Computed values

Task: estimate the DFT-r2SCAN result for Fe1 Mo1 P1 (Pnma).
Answer: density 8.48 g/cm³, energy above competing phases 16 meV/atom, cohesive energy 5.02 eV/atom and states at Fermi level 0.37 per eV per atom

Task: estimate the SevenNet-l3i5+D3(BJ) (machine-learned potential) result for a sheet of In1 S1 (bilayer, 180° twist, S on top of S).
Answer: binding energy of the two layers 0.181 J/m²

Task: estimate the r²SCAN+U result for Co2(PO4)F (C2/m).
Answer: largest atomic moment 2.63 μB, magnetisation 0.00 T and lead of parallel spins over the best other order -8 meV per magnetic atom

Task: estimate the r²SCAN+rVV10 result for AgNbCl6 (R3).
Answer: volume 25.1 Å³/atom

Task: estimate the DFT-PBE result for CsCuZrTe3 (Cmcm).
Answer: density 5.56 g/cm³, energy above competing phases -25 meV/atom, cohesive energy 3.76 eV/atom and states at Fermi level 0.10 per eV per atom

In the lab, Fe2 Ge2 Y1 (ThCr2Si2 type, I4/mmm) shows a band gap of 0 eV (a metal, no gap).
Q: What does DFT-r2SCAN give for Fe2 Ge2 Y1 (I4/mmm) (ISPIN = 1)?
A: The computed band gap is 0.00 eV.

Q: What does PET-OMAD-S (machine-learned potential) give for S1 Ti1 (P-6m2) (remark: without LO-TO splitting)?
A: The highest zone-center phonon frequency is 391 cm-1.

Q: What does DFT-PBE give for B1 Ga1 P2 (P3m1) (under biaxial strain of +2% in the (0001) plane)?
A: The volume is 16.7 Å³/atom.

Q: What does PBEsol on HSE06 bands with spin–orbit coupling give for Al2 B1 Ga1 N4 (I-42m)?
A: The electron mobility at 300 K (mean over directions) is 630.8 cm²/(V s), the electron mobility at 300 K (in the basal plane) is 746.2 cm²/(V s), the electron mobility at 300 K (along c) is 400.1 cm²/(V s), the electron mobility at 300 K (in the strained plane, on average) is 573.1 cm²/(V s), the electron mobility at 300 K (normal to the strained plane) is 746.2 cm²/(V s) and the hole mobility at 300 K (mean over directions) is 51.85 cm²/(V s).

Q: What does r²SCAN+rVV10 give for Na2SnO3 (C2/m) (remark: without LO-TO splitting)?
A: The highest zone-center phonon frequency is 570 cm-1.

Experiment gives V (bcc, Im-3m) a work function of 4.3 eV (photoelectric emission).
Task: estimate the DFT-PBEsol result for a (110) slab of V (Im-3m) (6.3 Å slab).
Answer: work function 4.92 eV

Task: estimate the DFT-r2SCAN result for W2IrAg (Pmm2).
Answer: volume 15.4 Å³/atom

Experiment gives AlO(OH) (Pmn21) a volume of 7.05 Å³/atom (diffraction).
Q: What does r²SCAN+rVV10 give for δ-AlO(OH) (Pmn2<sub>1</sub>)?
A: The volume is 7.0 Å³/atom.

Task: estimate the MEAM (force field) result for a (100) slab of Co2 Fe1 Ni3 (C2/m) (8.0 Å slab).
Answer: surface energy 1.76 J/m2

Q: What does vdW-DF-cx give for cristobalite-type BAsO<sub>4</sub> (I-4) (pressure: 10 GPa)?
A: The hole mass (harmonic mean over directions) is 2.610 m_e.

Task: estimate the DFT-PBEsol result for Ag1 Cl4 Li3 (Pm-3m).
Answer: bulk modulus 41 GPa

Q: What does r²SCAN+rVV10 give for Na4BaBi2 (R-3m)?
A: The volume is 32.6 Å³/atom.

Q: What does DFT-r2SCAN give for Cs2BiGaF6 (C2/m)?
A: The density is 4.85 g/cm³ and the cohesive energy is 3.88 eV/atom.

Task: estimate the DFT-PBE result for CuMnSI (P4/nmm).
Answer: net magnetic moment 0.00 μB/atom

Q: What does PBE force theorem, mean field give for Co17 La2 (R-3m) (transition: Curie)?
A: The mean-field Curie temperature by the force theorem is 1504 K.

When NiO (NaCl type, Fm-3m) is measured, the work function is 5.55 eV.
Q: What does DFT-PBEsol give for a (001) slab of rock salt NiO (6.1 Å slab) (remark: not the ground state)?
A: The work function is 4.29 eV.

Q: What does VASP (PBEsol) give for BP with 10^19 beryllium dopant atoms per cubic centimetre, synthesized at 975 °C with the anion share set to 0.5?
A: The log10 of the holes per cm³ is 18.87, the acceptor level is 0.0710 eV, the log10 of the solubility per cm³ is 19.27 and the supersaturation is -0.118 eV.

Experiment gives O1 Zn1 (P63mc) at ambient pressure a band gap of 3.2 eV (bulk).
Task: estimate the B3LYP result for O1 Zn1 (pressure: 8 GPa).
Answer: computed smallest direct gap 3.015 eV

Task: estimate the DFT-PBEsol result for B1 Ga1 P1 Sb1 (P3m1) (biaxially strained by +3% in the (0001) plane, cell otherwise fixed).
Answer: hole mass (harmonic mean over directions) 0.206 m_e, energy relative to the unstrained cell 23.73 meV/atom and mean in-plane stress, positive in tension 6.252 GPa

When Nb2AlC (P63/mmc) is measured, the resistivity is 29 μΩ cm (300 K).
Q: What does DFT-r2SCAN give for Nb2AlC MAX phase (P63/mmc)?
A: The phonon-limited resistivity at 300 K is 16.2 μΩ cm.

Task: estimate the HSE06+D3 result for LuOBr (P4/nmm).
Answer: formation energy -3.08 eV/atom

Experimentally, Cu2CdSiS4 (Pmn21) has a band gap of 2.45 eV (orthorhombic).
Task: estimate the DFT-PBE result for Cu2CdSiS4 (Pmn21).
Answer: computed least direct gap 0.95 eV

Q: What does DFT (LDA) give for a sheet of In2 S3 (R-3m) (2-layer)?
A: The cleavage energy is 0.18 J/m2.

Q: What does AM05 give for Al2 As1 In1 Sb2 (I-4m2) (remark: doubtful: it includes the strain energy of another functional's geometry)?
A: The formation energy is -0.16 eV/atom.

Q: What does DFT-r2SCAN give for Ga2 Ra1 (P6/mmm)?
A: The net magnetic moment is 0.00 μB/atom.

Task: estimate the DFT-r2SCAN result for As1 Bi1 La1 (P4/nmm).
Answer: volume 29.2 Å³/atom

Q: What does our DFT code (r²SCAN) give for silicon alloyed with 28% germanium and grown at 800 °C with 10^20 boron atoms per cubic centimeter (remark: an upper limit)?
A: The log10 of the compensating charge per cm³ is 12.